DFT results

When ordered Hf₀.₇₅Zr₀.₂₅O₂ (C2/m, #12) is calculated with r2SCAN+rVV10, the computed Eg is 4.31 eV.
When FeNi₁₄As (P4/mmm, #123) is calculated with r2SCAN, the Fe 3d contribution to N(EF) in states per eV per Fe atom is 0.41, the Ni 3d contribution to N(EF) in states per eV per Ni atom is 1.22, the As 4s contribution to N(EF) in states per eV per As atom is 0.074 and the As 4p contribution to N(EF) in states per eV per As atom is 0.26.
When Ti₂Ni(101) (I4/mmm, #139) (14.2 Å slab) is calculated with r2SCAN, the density of states N(E) averaged over approximately EF ± 0.2 eV is 0.880 states/eV per atom.
When a Mg-on-Zn antisite defect in ordered Mg₀.₅Zn₀.₅S (Pmc2₁, #26) (growth conditions giving the lowest defect formation energy) is calculated with r2SCAN with HSE06 band edges, the formation energy with the Fermi level at midgap is 0.01 eV.
When the (001) surface of Cu2BeSiSe4 (I-42m) (ending in half a plane of Cu over 2 Se) is calculated with r2SCAN, the displacement of surface copper atoms away from the middle of the slab is -1.01 Å.
When NiPdO₂ (R3̄m, #166) is calculated with r2SCAN, the theoretical density is 7.67 g/cm^3, the energy above the convex hull of competing phases is -20 meV/atom, the atomization energy per atom is 4.51 eV/atom and the DOS at the Fermi level is 0.39 per eV per atom.
We ran HSE06 on fcc Ir (Fm-3m) and found that its C33 is 678 GPa, its C44 is 306 GPa and its C66 is 306 GPa. Experiment gives it a C44 of 270 GPa (0 K).
When a neutral Nb vacancy in tetragonal LaNbO₄ (Nb-rich conditions) is calculated with r2SCAN (remark: ends as O on Nb's site beside a vacancy of O), the E_f (unrelaxed) is 18.73 eV and the total moment difference (final − initial) is 1 Bohr magnetons.